Calculated properties

According to HSE06 hybrid DFT, olivine LFP has a largest atomic moment of 3.46 μB, a magnetisation of 0.00 T and a lead of parallel spins over the best other order of -13 meV per magnetic atom. In the lab, it shows an ordered moment of 3.8 μB (olivine, for Fe, neutron diffraction) and a saturation moment per atom of 0.6286 μB (orthorhombic olivine, single crystal, in a saturating field, 5 K, pulsed-field magnetization). According to r2SCAN meta-GGA, Mn4Ir2Zn2C in P4/mmm has a largest atomic moment of 3.02 μB, a magnetisation of 1.35 T, a size of the spin polarisation at Fermi level of 54 % and a lead of parallel spins over the best other order of 6 meV per magnetic atom.